With r2SCAN+rVV10, we obtain for P6/mmm TaB₂(0001)/P6₃/mmc Os(0001) a work of separation per unit area of 6.28 J/m^2, a minimum interfacial distance of 2.56 Å and a Φ(TaB₂) − Φ(Os) of -0.56 eV. Calculations on tetragonal HfAu₂ [I4/mmm] with DFT (r2SCAN) yield a mean net atomic charge of Hf from Bader analysis of 1.85 e and a mean net atomic charge of Au from Bader analysis of -0.92 e. With DFT (r2SCAN), we obtain for orthorhombic BaRhIn₂ [Cmcm] a shortest Rh–In bond length of 2.79 Å and a shortest Ba–Rh bond length of 3.04 Å. Calculations on triclinic NiSnF₄ [P1̄] with r2SCAN+U yield a 3d orbital population per Ni atom (occupied states) of 8.1, a band center ε_3d − E_VBM of occupied Ni states of -2.88 eV, a 5s orbital population per Sn atom (occupied states) of 1.7, a band center ε_5s − E_VBM of occupied Sn states of -3.50 eV, a 5p orbital population per Sn atom (occupied states) of 0.8 and a band center ε_5p − E_VBM of occupied Sn states of -4.05 eV. With DFT (r2SCAN), we obtain for pyrite CuS₂ (remark: metallic, and in good metals electrons carry most of the heat) an electron thermal conductivity k_e at room temperature (WF law) of 22 W/mK, a B/G of 2.35, a v_l of 5.57 km/s, a transverse speed of sound of 2.90 km/s, an average acoustic velocity of 3.25 km/s, a Θ_D of 383 K and a minimum phonon thermal conductivity of 0.99 W/mK. Experimentally, it has a Debye temperature of 388 K (calorimetric, low-temperature specific heat). Calculations on monoclinic Sr₂ZnPN [P2₁/m] with DFT (r2SCAN) yield a principal component of the electric field gradient at the nitrogen site of -2.52 ×10²¹ V/m², an EFG asymmetry parameter η at the N site of 0.97, a N NQCC (absolute value) of 1.25 MHz and a highest NQR transition frequency for N of 1.24 MHz. With r2SCAN+rVV10, we obtain for F4̄3m YPtSb(100)/Fm3̄m LiI(100) a work of separation per unit area of 0.457 J/m^2, a minimum interfacial distance of 2.66 Å and an interface dipole of 0.879 eV. With DFT-PBEsol, we obtain for P substituting for Se (site 2 of 6) in MgCd2Se3 [Cm] (1 in 12) (remark: doubtful: it relaxed to a cell whose proportions differ from the given one's by over 8%) a ΔE_sub of 2.2 eV. Calculations on monoclinic Ag₂Zn₃Al [C2/c] with DFT (r2SCAN) yield a formation energy of 0.0 eV per atom. Calculations on trigonal Mg₃Zn₈In [P3m1] with DFT (r2SCAN) yield a spectral reflectance R(λ) at 450 nm of 83 %, a spectral reflectance R(λ) at 550 nm of 83 %, a spectral reflectance R(λ) at 633 nm of 81 % and a spectral reflectance R(λ) at 650 nm of 81 %. Calculations on trigonal ordered Ga₀.₅In₀.₅As₀.₅Sb₀.₅ [P3m1] (-0.75% (112̄0) biaxial strain) with DFT (r2SCAN) yield a relative change in the (112̄0) interplanar spacing of 0.540 %. Calculations on monoclinic Gd₃(BO₃)₂F₃ [C2/c] with DFT (r2SCAN) yield a lattice vibrational free energy at 50 K of 79 meV atom⁻¹, a lattice vibrational free energy at 100 K of 78 meV atom⁻¹, a lattice vibrational free energy at 200 K of 68 meV atom⁻¹, a lattice vibrational free energy at 298 K of 52 meV atom⁻¹, a lattice vibrational free energy at 600 K of -33 meV atom⁻¹ and a lattice vibrational free energy at 1000 K of -199 meV atom⁻¹. Calculations on SrCa3Sn4O12 [Pm] with DFT (r2SCAN) yield a theoretical bandgap of 3.0 eV. With DFT (r2SCAN), we obtain for tetragonal Pt₇ZnBi₂P₂ [I4/mmm] a modulus of elasticity in shear of 50.6 GPa, a modulus of elasticity of 137 GPa, a Poisson's ratio of 0.35, a theoretical density of 14.2 g/cm³, a modulus of hydrostatic compression of 151 GPa and a universal anisotropy index A^U of 0.64. With DFT (r2SCAN), we obtain for ErNiIn [P-62m] a median phonon energy weighted by contribution to the resistivity at 77 K of 10 meV. With DFT (r2SCAN), we obtain for orthorhombic Mg₄ZnGa₂ [Cmcm] a mean net atomic charge of Mg from Bader analysis of 1.46 e, a mean net atomic charge of Zn from Bader analysis of -2.22 e and a mean net atomic charge of Ga from Bader analysis of -1.81 e.